When FeNi2Te4 in C2/m is calculated with PBEsol+DMFT, the electronic heat capacity coefficient γ is 19.992 mJ/(mol K²).
When Zr2RhAl3 in P63/mmc is calculated with r2SCAN, the energy above hull is 0.0 meV/atom, the cohesive energy is 5.39 eV/atom, the states at Fermi level is 0.60 per eV per atom, the unenhanced Sommerfeld coefficient is 8.46 mJ/(mol K²) and the density is 5.92 g/cm³.
We ran r2SCAN+rVV10 on K2NiVS4 in Fddd and found that its isochoric heat capacity (50 K) is 61.6 J/(mol K), its isochoric heat capacity (100 K) is 115.2 J/(mol K), its isochoric heat capacity (200 K) is 162.4 J/(mol K), its isochoric heat capacity (298 K) is 180.0 J/(mol K), its isochoric heat capacity (600 K) is 194.4 J/(mol K) and its isochoric heat capacity (1000 K) is 197.6 J/(mol K).
We ran r2SCAN on SrNi5Ge2 in Immm and found that its energy above hull is 98 meV/atom, its cohesive energy is 4.35 eV/atom, its states at Fermi level is 0.59 per eV per atom, its unenhanced Sommerfeld coefficient is 11.20 mJ/(mol K²) and its density is 7.50 g/cm³.
When NbPd2P2 in P-3m1 is calculated with PBEsol+DMFT, the electronic heat capacity coefficient γ is 6.250 mJ/(mol K²).
We ran r2SCAN+U on Sc3VO6 in R-3 and found that its volume at 300 K is 11.62 Å³/atom, its density at 300 K is 4.03 g/cm³, its static bulk modulus is 188 GPa, its bulk modulus at 0 K is 184 GPa, its bulk modulus at 300 K is 181 GPa and its heat capacity at constant pressure at 300 K is 192 J/(mol K).
When Heusler Ni2MnSn in Fm-3m is calculated with r2SCAN, the energy above hull is 10 meV/atom, the cohesive energy is 4.19 eV/atom, the states at Fermi level is 0.50 per eV per atom, the unenhanced Sommerfeld coefficient is 4.72 mJ/(mol K²), the density is 8.86 g/cm³ and the formation energy with spin-orbit coupling is -0.239 eV/atom. Experimentally, it has a formation enthalpy of -119 kJ/mol (by high-temperature direct reaction calorimetry).
When MnNiRh14 in P4/mmm is calculated with r2SCAN, the energy above hull is 27 meV/atom, the cohesive energy is 5.29 eV/atom, the states at Fermi level is 1.21 per eV per atom, the unenhanced Sommerfeld coefficient is 45.6 mJ/(mol K²) and the density is 11.88 g/cm³.
When infinite-layer SrCuO2 is calculated with PBEsol+DMFT, the electronic heat capacity coefficient γ is 2.808 mJ/(mol K²).
When ScNb5C5 in C2/m is calculated with r2SCAN, the energy above hull is 40 meV/atom, the cohesive energy is 7.45 eV/atom, the states at Fermi level is 0.33 per eV per atom, the unenhanced Sommerfeld coefficient is 8.6 mJ/(mol K²) and the density is 7.01 g/cm³.
We ran r2SCAN on hexagonal Ni3Sn and found that its vibrational entropy (50 K) is 8.4 J/(mol K), its vibrational entropy (100 K) is 36.8 J/(mol K), its vibrational entropy (200 K) is 89.2 J/(mol K), its vibrational entropy (298 K) is 125.6 J/(mol K), its vibrational entropy (600 K) is 192.8 J/(mol K) and its vibrational entropy (1000 K) is 243.2 J/(mol K). Measurements on Ni3Sn (β') find a standard entropy of 131.4 J/(mol K) (298 K).
When BaRhGe2 in Cmcm is calculated with r2SCAN, the energy above hull is 114 meV/atom, the cohesive energy is 4.45 eV/atom, the states at Fermi level is 0.51 per eV per atom, the unenhanced Sommerfeld coefficient is 4.76 mJ/(mol K²) and the density is 7.01 g/cm³.
We ran r2SCAN on VRu2Rh8 in C2/m and found that its energy above hull is 41 meV/atom, its cohesive energy is 5.65 eV/atom, its states at Fermi level is 1.02 per eV per atom, its unenhanced Sommerfeld coefficient is 26.5 mJ/(mol K²) and its density is 11.95 g/cm³.
We ran r2SCAN on SrAl2H2 in P-3m1 and found that its isochoric heat capacity (50 K) is 20.0 J/(mol K), its isochoric heat capacity (100 K) is 43.5 J/(mol K), its isochoric heat capacity (200 K) is 68.5 J/(mol K), its isochoric heat capacity (298 K) is 84.0 J/(mol K), its isochoric heat capacity (600 K) is 106.5 J/(mol K) and its isochoric heat capacity (1000 K) is 116.5 J/(mol K).
When Y3Ni3Ir in Cmcm is calculated with r2SCAN, the energy above hull is 57 meV/atom, the cohesive energy is 5.26 eV/atom, the states at Fermi level is 0.63 per eV per atom, the unenhanced Sommerfeld coefficient is 10.29 mJ/(mol K²), the density is 8.09 g/cm³ and the formation energy with spin-orbit coupling is -0.486 eV/atom.
When V2Pt3S6Se4 in P3m1 (lattice fixed to that of Nb2Pt3S6Se4) is calculated with PBEsol+DMFT, the electronic heat capacity coefficient γ is 68.32 mJ/(mol K²).